{"formula": "HfFe2Si2", "sg": "Pbcm", "case": "(010) surface, ending in Fe over Si", "xc": "r²SCAN", "average surface stress (fxx + fyy)/2 (positive in tension) [N/m]": 1.4}
{"formula": "HfTi8", "sg": "I4/mmm, #139", "xc": "r²SCAN", "real part of the dielectric constant at a wavelength of 633 nm": -1.9, "imaginary permittivity ε″ at 633 nm": 17}
{"formula": "lanthanum disilicate (La2Si2O7)", "sg": "C2/m, #12", "xc": "HSE06", "computed Eg [eV]": 6.3}
{"formula": "CsAgTcF6", "sg": "P-31c, #163", "xc": "r²SCAN", "mean Tc spin moment together with the spin it induces in its surroundings [μB]": 3}
{"formula": "Sc5Pt2Au3PbSn2Bi2", "sg": "Imm2", "xc": "AMSET without the carriers' screening of phonons (r²SCAN's bands fitted to HSE06's, with spin-orbit coupling)", "μh (AMSET, 300 K) [cm2/V·s]": 758, "(S²σ)_max for hole doping (AMSET, T = 300 K) [μW/(cm K²)]": 62.3, "AMSET thermopower at 300 K for 10¹⁹ cm⁻³ hole doping [μV/K]": 286, "dimensionless figure of merit at 300 K, optimized over hole concentration, for an assumed phonon thermal conductivity": 1.05, "AMSET-calculated p-type mobility at 300 K along the axis with the second-highest mobility [cm2/V·s]": 770, "intrinsic hole–polar-phonon scattering rate at 300 K [per ps]": 5.3}
{"formula": "Hf2ZrNi4Bi4", "sg": "I-42m, #121", "xc": "r²SCAN + spin-orbit coupling", "remark": "The undoped crystal's own electrons and holes change the coefficient by 10 μV/K or more up to 10¹⁸ per cm³ at 600 K and up to 10²⁰ at 900 K, and the second set's often at heavier doping and lower temperature too. Those values, of which some even have their sign reversed, hang on the gap, and on giving electrons and holes the same relaxation time. HSE06 gives these bands a gap of 0.63 eV", "intrinsic Saa(300 K) [μV/K]": 489, "intrinsic Saa(600 K) [μV/K]": 122, "intrinsic Saa(900 K) [μV/K]": -28, "undoped c-axis Seebeck coefficient at 300 K [μV/K]": -986, "undoped c-axis Seebeck coefficient at 600 K [μV/K]": -459, "undoped c-axis Seebeck coefficient at 900 K [μV/K]": -308}
{"formula": "CH2ClI", "sg": "Pna2_1, #33", "xc": "r²SCAN+rVV10 shifted to the HSE06 gap", "refractive index na at 589 nm": 1.82, "refractive index at 589 nm for light polarized along b": 1.78, "n (E ∥ c, λ = 589 nm)": 2.00}
{"formula": "Nb14MoRh", "sg": "P4/mmm, #123", "xc": "r²SCAN", "free-carrier plasma frequency [eV]": 6.67, "Fermi-surface rms average of vF [×10⁵ m/s]": 5.66, "ρ0 × λ [×10⁻¹⁶ Ω m²]": 6.70, "lowest plasma frequency ωp [eV]": 6.61, "max. plasma freq. [eV]": 6.70, "electrical resistivity times electron mean free path (ρ·λ) for transport along the best axis [×10⁻¹⁶ Ω m²]": 6.63}
{"formula": "Ba2Au3Al4Ge", "sg": "P-4m2, #115", "xc": "r²SCAN", "worst-axis ρ0λ [×10⁻¹⁶ Ω m²]": 51.8}
{"formula": "Na2ZnGe2Se6", "sg": "I4/mcm, #140", "measured": "a = 7.757, c = 18.734 Å (293 K, diffraction)", "xc": "HSE06", "lattice parameter along the a axis [Å]": 7.927, "cell parameter along the c axis [Å]": 18.948}
{"formula": "Li3BaTcN3", "sg": "R-3, #148", "xc": "r²SCAN", "m*_DOS (electrons) [m₀]": 4.2, "NC (300 K) [cm⁻³]": 2.1e+20, "gap to the next-higher conduction band [eV]": 0.24, "effective hole mass [m₀]": 1.7, "hole DOS effective mass [m₀]": 6.6, "effective density of states in the valence band at 300 K [cm⁻³]": 4.2e+20}
{"formula": "NaCuCo2F8", "sg": "Cmmm", "xc": "r²SCAN+U", "Cu-3d N(EF) per eV per Cu atom": 1.01, "Co-3d N(EF) per eV per Co atom": 1.94, "F-2p N(EF) per eV per F atom": 0.18}
{"formula": "Ir3Co", "sg": "I4/mmm, #139", "case": "(100) surface, 3.7 Å film", "xc": "GGA-PBEsol", "density of states N(E) averaged over approximately EF ± 0.2 eV [states/eV per atom]": 1.752, "spin polarisation near the Fermi level [%]": -16.60, "largest atomic spin magnetic moment [μB]": 1.498}
{"formula": "MgRhZn6", "sg": "P6/mmm", "xc": "r²SCAN", "imaginary dielectric function ε2 (interband only) at 0.5 eV": 22, "imaginary dielectric function ε2 (interband only) at 0.75 eV": 38, "imaginary dielectric function ε2 (interband only) at 1 eV": 44, "imaginary dielectric function ε2 (interband only) at 1.25 eV": 39, "imaginary dielectric function ε2 (interband only) at 1.5 eV": 41, "imaginary dielectric function ε2 (interband only) at 2 eV": 29}
{"formula": "orthorhombic germanium(IV) sulfide", "measured": "GeS2 (P21/c): formation enthalpy -125 kJ/mol, or -0.431 eV per atom (at 298 K, by fluorine bomb calorimetry)", "xc": "r²SCAN", "formation energy from the elements [eV/atom]": -0.4}
{"formula": "IrPt5Zn6", "sg": "P2/m, #10", "xc": "r²SCAN", "worst-axis ρ0λ [×10⁻¹⁶ Ω m²]": 13.9}